First-principles data

Task: estimate the GFN1-xTB (tight binding) result for Ge.
Answer: mean atomic volume 24.4 Å3/atom
Measurements on it find a volume of 22.63 Å³/atom (298 K, diffraction).

Q: What does r2SCAN give for Sr2PbSi2 (space group Cmmm)?
A: The mean atomic volume is 28.0 Å3/atom.

Task: estimate the PET-OMAD-S (machine-learned potential) result for Al.
Answer: mean atomic volume 16.2 Å3/atom
In the lab, it shows a volume of 16.41 Å³/atom (diffraction).

Q: What does r2SCAN give for LuYO2Br2 (space group Pmma)?
A: The mean atomic volume is 20.7 Å3/atom.

Task: estimate the r2SCAN result for Sc2MgH2 (space group I4/mmm).
Answer: mean atomic volume 14.6 Å3/atom

Task: estimate the PBEsol result for Ga2AlN3 (space group P3m1).
Answer: mean atomic volume 11.1 Å3/atom

Q: What does r2SCAN give for ThCd2 (space group P6/mmm)?
A: The mean atomic volume is 25.4 Å3/atom.

Task: estimate the r2SCAN result for Th3Pd3Sn2Ge (space group P63mc).
Answer: mean atomic volume 23.6 Å3/atom

Task: estimate the r2SCAN+rVV10 result for LiAlP2S6 (space group C2/c).
Answer: mean atomic volume 20.5 Å3/atom

Task: estimate the r2SCAN result for RbIrPbH6 (space group P63mc).
Answer: mean atomic volume 14.3 Å3/atom

Task: estimate the PBEsol result for tetragonal BaMoO4.
Answer: mean atomic volume 16.3 Å3/atom
As measured, BaMoO4 (I41/a) has a volume of 16.67 Å³/atom (298 K, diffraction).

Task: estimate the PBEsol result for ZnSiN2 (space group P3m1) (at 1.5 GPa).
Answer: mean atomic volume 10.4 Å3/atom